r2SCANh gives LiH₄PCO₃ [P2₁/c] (ε_[010] = -1.2%, uniaxial) a computed energy gap of 7.40 eV. hybrid DFT (HSE06) gives Cd₃ZnO₄ [P4̄3m] (-1% equibiaxial strain in (110)) a computed energy gap of 1.21 eV. In the lab, unstrained Cd3ZnO4 (alloy, Fm-3m) shows an optical gap of 2.8 eV. hybrid DFT (HSE06) predicts that Sc₆Sn₂As [P6̄2m] has a computed energy gap of 0.00 eV. GW (G0W0 from PBEsol) gives tetragonal Bi₄Ti₃O₁₂ a computed energy gap of 2.24 eV. In the lab, Bi4Ti3O12 (phase not stated) shows a band gap of 3.1 eV. DFT (r2SCAN) gives Ta₁₄WIr [Cmmm] a computed energy gap of 0.00 eV. HISS gives LaCuAl₂Ga [Fmm2] a computed energy gap of 0.00 eV. HISS+SOC gives ZrNiGa [P6₃/mmc] a computed energy gap of 0.00 eV. B3LYP gives HgAl₂Te₄ [P4̄2m] a computed energy gap of 1.89 eV. hybrid DFT (HSE06) gives Cs₃HfF₇ [Cm] a computed energy gap of 7.60 eV. hybrid DFT (HSE06) gives Rb₂HfBr₂F₄ [I4/mmm] a computed energy gap of 6.73 eV. hybrid DFT (HSE06) predicts that RhPTe [P21/c] has a computed energy gap of 0.52 eV. r2SCAN+U+rVV10 gives CsMgFe2Cl8 [P-1] a computed energy gap of 0.91 eV.